Calculated properties

## ZrOsP in P-62m
PBEsol, quasi-harmonic to first order, at constant pressure results
isobaric heat capacity Cp at 300 K (PBEsol): 70.5 J/(mol K)

## PrW4C4 in I4/m
PBEsol, quasi-harmonic to first order, at constant pressure, with the electrons' part, if any results
isobaric heat capacity Cp at 300 K (PBEsol): 174.6 J/(mol K)

## hexagonal elpasolite Cs2NaAlF6 in R-3m
PBEsol, quasi-harmonic to first order, at constant pressure results
isobaric heat capacity Cp at 300 K (PBEsol): 228 J/(mol K)

## elpasolite-type FeLiK2F6
PBEsol, quasi-harmonic to first order, at constant pressure, with the electrons' part, if any results
isobaric heat capacity Cp at 300 K (PBEsol): 236 J/(mol K)

## Lu3Pd3SbAs2 in P-62m
PBEsol, quasi-harmonic to first order, at constant pressure, with the electrons' part, if any results
isobaric heat capacity Cp at 300 K (PBEsol): 223.2 J/(mol K)

## RuLaB4 in Cmmm, no. 65
PBEsol, quasi-harmonic to first order, at constant pressure, with the electrons' part, if any results
isobaric heat capacity Cp at 300 K (PBEsol): 105.0 J/(mol K)

## Sn8GaGe in I-4, no. 82
PBEsol, quasi-harmonic to first order, at constant pressure, with the electrons' part, if any results
isobaric heat capacity Cp at 300 K (PBEsol): 243 J/(mol K)

## Sn4Ir in P3121, no. 152
PBEsol, quasi-harmonic to first order, at constant pressure, with the electrons' part, if any results
isobaric heat capacity Cp at 300 K (PBEsol): 124.0 J/(mol K)

## IrNdSi3 in I4mm, no. 107
PBEsol, quasi-harmonic to first order, at constant pressure, with the electrons' part, if any results
isobaric heat capacity Cp at 300 K (PBEsol): 114.0 J/(mol K)

## B1 NdS
PBEsol, quasi-harmonic to first order, at constant pressure, with the electrons' part, if any results
isobaric heat capacity Cp at 300 K (PBEsol): 47.8 J/(mol K)
experimental value: heat capacity 11.636 cal/(mol K) (298 K)

## Zr2SnC MAX phase in P63/mmc
PBEsol, quasi-harmonic to first order, at constant pressure results
isobaric heat capacity Cp at 300 K (PBEsol): 86.8 J/(mol K)

## AgLaO2 in R-3m
PBEsol, quasi-harmonic to first order, at constant pressure results
isobaric heat capacity Cp at 300 K (PBEsol): 86.0 J/(mol K)

## TbZn in Pm-3m
PBEsol, quasi-harmonic to first order, at constant pressure, with the electrons' part, if any results
isobaric heat capacity Cp at 300 K (PBEsol): 51.2 J/(mol K)

## La3TiSb5 in P63/mcm
PBEsol, quasi-harmonic to first order, at constant pressure, with the electrons' part, if any results
isobaric heat capacity Cp at 300 K (PBEsol): 224.1 J/(mol K)
experimental value: heat capacity 224 J/(mol K) (single crystal, 300 K, relaxation calorimetry)

## Ni2Th2I in P63/mmc, no. 194
PBEsol, quasi-harmonic to first order, at constant pressure results
isobaric heat capacity Cp at 300 K (PBEsol): 125.5 J/(mol K)

## Ag3F2 in C2/m, no. 12
PBEsol, quasi-harmonic to first order, at constant pressure results
isobaric heat capacity Cp at 300 K (PBEsol): 120.0 J/(mol K)